First-principles data

Ge$_{2}$AsS$_{2}$ (C2/m) was studied in an independent-particle absorption spectrum (r2SCAN+D4, shifted to HSE06's gap) (remark: by direct transitions alone, 0.71 eV above the indirect gap), where its photon energy at which absorption reaches 1 per μm equals 2.07 eV.
A 2D sheet of ordered W$_{0.5}$Mo$_{0.5}$O$_{3}$ (Pm) (number of layers: 1) was studied in rev-vdW-DF2 (remark: doubtful), where its surface electron affinity equals 7.2 eV.
Experimentally, Zr0.5Ti0.5O2 (orthorhombic, Pbcn) has a density of 5.15 g/cm³ (theoretical density from unit cell). ordered Zr$_{0.5}$Ti$_{0.5}$O$_{2}$ (Cmm2) was studied in r2SCAN, where its density equals 4.77 g/cm³ and its energy above competing phases equals 69 meV/atom.
Within r2SCAN, FeCo2Ni3P3 (Amm2) is found to have a density of 7.66 g/cm³, an energy above competing phases of 28 meV/atom, a cohesive energy of 4.71 eV/atom and a states at Fermi level of 0.30 per eV per atom.
Rb$_{2}$PdBr$_{5}$ (P4/mmm) was studied in HSEsol, where its largest atomic moment equals 0.35 μB and its magnetisation equals 0.00 T.
La$_{2}$CuFeO$_{6}$ (R$\bar{3}$) was studied in r2SCAN+U, where its net magnetic moment equals 0.3 μB/atom.
Within r2SCAN, ScFe$_{6}$Ga$_{6}$ (P6/mmm) (remark: the magnetic order is undecided) is found to have a largest atomic moment of 2.44 μB, a magnetisation of 0.00 T, a size of the spin polarisation at Fermi level of 0.0 % and a lead of parallel spins over the best other order of -1.1 meV per magnetic atom.
Within r2SCAN, LaAlSn$_{2}$ (Cmcm) is found to have a formation energy of -0.5 eV/atom.
Within PBEsol, from the optical spectrum, Ti4CNF4 (P2/m) (wavelength: 633, thickness: 10) is found to have a plasma energy of the free electrons of 3.46 eV.
Within PET-OMAD-S (machine-learned potential), La2BiSb (P4/mmm) is found to have a volume of 35 Å³/atom.
LiFe$_{2}$P$_{2}$ (I4/mmm) was studied in r2SCAN, where its highest vibration at Γ, without the longitudinal shift equals 411 cm⁻¹, its lowest optical vibration equals 239 cm⁻¹ and its root-mean-square frequency of the vibrations equals 300 cm⁻¹.
ScTaO$_{2}$S$_{2}$ (R$\bar{3}$m) was studied in SevenNet-0 (machine-learned potential) (remark: without LO-TO splitting), where its highest zone-center phonon frequency equals 653 cm-1.
Experiment gives unstrained Sn (Fd-3m) a volume of 34.19 Å³/atom (diffraction). alpha-Sn (Fd-3m) (-2% uniaxial strain along [111]) was studied in GFN1-xTB (tight binding), where its volume equals 34 Å³/atom.
CaF2-type platinum dialuminide (at 4.5 GPa) was studied in LDA, where its lowest optical phonon at the zone centre (negative if imaginary) equals 257.9 cm⁻¹.
LiLaMg2 (P4/mmm) was studied in PBEsol, where its formation energy equals 0.0 eV/atom.
Within r2SCAN with the coupling to phonons, Heusler YAu$_{2}$In is found to have a Sommerfeld coefficient γ in r2SCAN of 6.25 mJ/(mol K²).
Sc$_{6}$Rh$_{8}$Pt$_{8}$Si$_{7}$ (Fm$\bar{3}$m) was studied in r2SCAN, where its density equals 10.75 g/cm³, its energy above competing phases equals 33 meV/atom, its cohesive energy equals 6.13 eV/atom and its states at Fermi level equals 0.50 per eV per atom.
ordered Al$_{0.25}$In$_{0.75}$As (P$\bar{4}$3m) was studied in GW (G₀W₀@PBE), where its calculated band gap equals 0.8 eV.
Within LDA, B4 magnesium selenide is found to have a volume of 25 Å³/atom.
Within r2SCAN, CePt$_{4}$Cd (F$\bar{4}$3m) is found to have a largest atomic moment of 0.45 μB, a magnetisation of 0.04 T, a size of the spin polarisation at Fermi level of 70 % and a lead of parallel spins over the best other order of 11 meV per magnetic atom.
In experiments on unstrained Ba (Im-3m), the volume is 62.50 Å³/atom (5 K, diffraction). body-centered cubic barium (-2.4% uniaxial deformation along [111]) was studied in PET-MAD-S 1.6 (machine-learned potential), where its volume equals 62 Å³/atom.
MgGa (Cmcm) was studied in PBEsol, where its logarithmic mean energy of the phonons that couple equals 12.8 meV, its London penetration depth without defects equals 35 nm, its coherence length without defects equals 3502 nm and its product of λ and the phonons' mean square energy equals 126 meV².
HfOsB (Pmma) was studied in r2SCAN, where its formation energy equals -0.8 eV/atom.
MgBe$_{2}$O$_{3}$ (P3m1) was studied in r2SCAN, where its density equals 2.95 g/cm³ and its cohesive energy equals 5.71 eV/atom.
Within r2SCAN, LiBC2 (Cmmm) is found to have a density of 2.07 g/cm³, an energy above competing phases of 117 meV/atom, a cohesive energy of 5.97 eV/atom and a states at Fermi level of 0.03 per eV per atom.
Within HSE06, Ba$_{3}$AsN (P6$_{3}$/mmc) is found to have a volume of 31 Å³/atom.
Within PBE+D3(BJ), ordered Cd$_{0.5}$Zn$_{0.5}$S (P$\bar{4}$m2) (+2.4% (001) biaxial strain) is found to have an energy relative to the unstrained cell of 4.787 meV/atom and a mean in-plane stress, positive in tension of 1.401 GPa.
BeZnSeTe (P3m1) was studied in PET-MAD-S 1.6 (machine-learned potential), where its volume equals 23 Å³/atom.
Within r2SCAN+rVV10, SrTiTeO$_{6}$ (P312) is found to have a mean electron effective mass of 0.93 m_e.
Within r2SCAN+rVV10, Rb$_{3}$AuPb$_{2}$Sn$_{2}$ (Pmmn) is found to have a formation energy of -0.3 eV/atom.
As measured, unstrained Mg2Si (Fm-3m) has a volume of 21.34 Å³/atom (diffraction). Within LDA, antifluorite magnesium silicide (-2.4% (001) biaxial strain) is found to have a volume of 20 Å³/atom.
cubic perovskite BaMoO$_{3}$ (double counting: following, kelvin: 600) was studied in PBEsol+DMFT at 600 K, where its magnetic ions' share of the states at the poorer edge of the gap by DMFT, taken as 0 if there is no gap or a wide band sets it equals 0.0 %.